{"compound": "zinc-blende InP", "method": "LDA", "volume per atom [Å³ per atom]": 24.9, "measured": "volume = 25.03 Å³/atom (diffraction)"}
{"compound": "K3Cr11S18", "space_group": "C2/m, monoclinic", "system": "at T = 300 K", "method": "r²SCAN", "ω at 50% κ_ph accumulation (100 nm grains) [cm-1]": 103, "ω at 90% κ_ph accumulation (100 nm grains) [cm-1]": 195}
{"compound": "La3CrWO6S3", "space_group": "P63/m, hexagonal", "method": "r²SCAN", "electron eff. mass (ab plane) [mₑ]": 28, "m_e*[001] [mₑ]": 4.1}
{"compound": "UNp2Pu3N6", "space_group": "C2/m", "method": "r²SCAN", "U-site μ_spin magnitude (incl. SOC) [Bohr magnetons]": 0.87, "Np-site μ_spin magnitude (incl. SOC) [Bohr magnetons]": 2.60, "Pu-site μ_spin magnitude (incl. SOC) [Bohr magnetons]": 4.17}
{"compound": "InGaAs2", "space_group": "I-42d", "method": "r2SCAN+rVV10", "formation energy relative to the convex hull [meV per atom]": 8, "cohesive energy per atom [eV per atom]": 3.34, "mass density [g/cm3]": 5.52}
{"compound": "NbHBr6", "space_group": "P-1, triclinic", "method": "r2SCAN+rVV10", "formation energy relative to the convex hull [meV per atom]": 39, "cohesive energy per atom [eV per atom]": 3.03, "mass density [g/cm3]": 4.24}
{"compound": "TaNbInC", "space_group": "P-6m2, hexagonal", "method": "r²SCAN", "ρλ product along the least favorable axis [×10⁻¹⁶ Ω m²]": 25.7}
{"compound": "C34H44", "space_group": "P-1, triclinic", "method": "r2SCAN + spin-orbit coupling", "spin-orbit-induced spin splitting in the valence band [meV]": 0.00, "linear spin-splitting coefficient for holes [eV Å]": 0.00, "conduction-band spin splitting [meV]": 0.00, "spin-splitting coefficient α_CB [eV Å]": 0.00}
{"compound": "MnGaAlSe4", "space_group": "I-4, tetragonal", "method": "r2SCAN+rVV10 and HSE06", "band center of the strongest IR absorption [cm-1]": 346, "absolute infrared intensity of the most intense band [km/mol]": 640, "total IR intensity [km/mol]": 1715, "ω_LO,max [cm-1]": 385}
{"compound": "Au8InSn2", "space_group": "C2/m, monoclinic", "method": "HSE03", "volume per atom [Å³ per atom]": 19.2}
{"compound": "Sr2AuGa7", "space_group": "P-4m2, tetragonal", "method": "r²SCAN", "optical dielectric constant (real part, 633 nm)": -1.7, "ε_2 at 633 nm": 27}
{"compound": "LiSr2BiS4", "space_group": "Imma", "method": "HSE06", "calculated band gap E_g [eV]": 2.70}
{"compound": "TiMoMn4", "space_group": "F-43m", "method": "optB88-vdW", "remark": "doubtful: it includes the strain energy of another functional's geometry", "formation energy [eV per atom]": -0.18}
{"compound": "Rb2NaPaTe4", "space_group": "P2/m, monoclinic", "method": "r2SCAN+rVV10", "formation energy relative to the convex hull [meV per atom]": 6, "cohesive energy per atom [eV per atom]": 3.63, "mass density [g/cm3]": 5.13, "SOC-corrected formation energy [eV per atom]": -1.184}
{"compound": "Sr4MnPdO8", "space_group": "Cmmm, orthorhombic", "method": "HSE06", "calculated direct gap E_g^dir [eV]": 0.48}
{"compound": "Rb6HgS4", "space_group": "P63mc, hexagonal", "method": "r2SCAN+rVV10 and r2SCAN", "maximum thickness-shear electromechanical coupling coefficient k² [%]": 9.8, "highest transverse thin-film piezoelectric coefficient e_31,f [C/m2]": 0.40, "energy-harvesting figure of merit FOM_max [GPa]": 2.2}
{"compound": "Rh4PdAl5", "space_group": "P4/mmm, tetragonal", "method": "r²SCAN", "volume per atom [Å³ per atom]": 13.4}
{"compound": "Rb2MnCl4Br2", "space_group": "I4/mmm, tetragonal", "system": "constrained to the K2MnCl4Br2 lattice", "method": "r²SCAN", "total magnetic moment per atom [Bohr magnetons per atom]": 0.33}
{"compound": "Ni2RhPt", "space_group": "I4/mmm, tetragonal", "method": "r2SCAN + spin-orbit coupling", "nickel orbital moment m_orb for S ∥ c [Bohr magnetons]": 0.057, "orbital moment μ_L of Pt for spins parallel to the a axis [Bohr magnetons]": 0.118}
{"compound": "Sn4AsTe7", "space_group": "P-3m1, trigonal", "method": "r2SCAN+rVV10", "plasma energy [eV]": 2.65, "√⟨v_F²⟩ [×10⁵ m/s]": 4.74, "ρ_0 × λ [×10⁻¹⁶ Ω m²]": 35.8, "lowest Drude plasma frequency [eV]": 2.00, "max. plasma freq. [eV]": 2.92, "resistivity–mean free path product along the best axis [×10⁻¹⁶ Ω m²]": 30.9}
{"compound": "Ca4Ag2ZnGa", "space_group": "R-3m, rhombohedral", "method": "r²SCAN", "imaginary part of the interband dielectric function at 3 eV": 7.6, "imaginary part of the interband dielectric function at 5 eV": 4.9}
{"compound": "CuInGeS4", "space_group": "I-4, tetragonal", "system": "Ge–In antisite pair, charge: 0", "method": "r²SCAN", "formation energy of a close antisite pair [eV]": 0.77}
{"compound": "Zr4FeGa", "space_group": "P4/mcc, tetragonal", "method": "r²SCAN", "ρλ product along the least favorable axis [×10⁻¹⁶ Ω m²]": 24.9, "spin polarization of the current [%]": 3}
{"compound": "arsenopyrite-type RhP2", "space_group": "P21/c", "method": "HSE06 + spin-orbit coupling", "intrinsic conductivity normalised by the relaxation time τ at 600 K [×10¹⁸ per Ω m s]": 0.0062, "intrinsic conductivity normalised by the relaxation time τ at 900 K [×10¹⁸ per Ω m s]": 0.16}
{"compound": "Ba2MnBr6", "space_group": "P21/c, monoclinic", "method": "r2SCAN+U+rVV10", "hole effective mass at 9 degrees from the direction perpendicular to the ab plane [mₑ]": 20}
{"compound": "BiSbTe2S", "space_group": "R3m, rhombohedral", "system": "at T = 300 K", "method": "r2SCAN+rVV10", "κ_L ∥ a (within one 100 nm grain) [W/mK]": 1.5, "b-axis lattice thermal conductivity of a single 100 nm grain [W/mK]": 1.5, "single-grain lattice thermal conductivity κ_l (c axis, 100 nm grain) [W/mK]": 0.29}
{"compound": "Mg3BeSTe3", "space_group": "R3m, rhombohedral", "method": "PBEsol", "bulk modulus [GPa]": 46}
{"compound": "Ge3SeS2", "space_group": "P21/m, monoclinic", "system": "missing Ge atom, Wyckoff 2e, x = 0.26, y = 0.25, z = 0.49", "method": "HSE06", "E(0/-1) - E_VBM [eV]": 0.02, "E_CBM - E(0/-1) [eV]": 0.88, "E(-1/-2) - E_VBM [eV]": 0.07, "E_CBM - E(-1/-2) [eV]": 0.83}
{"compound": "Rb2SrMgBi2", "space_group": "P-4m2, tetragonal", "method": "MS-B86bl", "formation energy [eV per atom]": -0.56}
{"compound": "rutile TiO2", "system": "O vacancy (v_O) diffusion, 2+ charge state", "method": "RPA+ on HSE06's orbitals", "remark": "not checked against measurements", "single-hop diffusion barrier at the shortest hop distance of 2.54 Å [eV]": 0.81}
{"compound": "2H-MoS2", "space_group": "P63/mmc, hexagonal", "system": "Mo-on-S antisite, in the growth regime where the defect forms most readily", "method": "r2SCAN+rVV10 with HSE06 band edges", "remark": "The perfect crystal gains by a distortion that a defect or a carrier set off in another calculation, so it is probably unstable at 0 K, and these numbers are for the undistorted form", "defect formation energy ΔH_D,q (q = +1, E_F = E_V) [eV]": 2.66, "defect formation energy ΔH_D,q (q = 0, E_F = E_V) [eV]": 3.16, "defect formation energy ΔH_D,q (q = -1, E_F = E_V) [eV]": 4.81}
{"compound": "SrSb2F12", "space_group": "P-1, triclinic", "system": "interstitial F", "method": "r2SCAN+rVV10 with HSE06 band edges", "number of unpaired electrons in the +1 charge state": 0.00, "number of unpaired electrons in the 0 charge state": 1, "number of unpaired electrons in the -1 charge state": 0.00}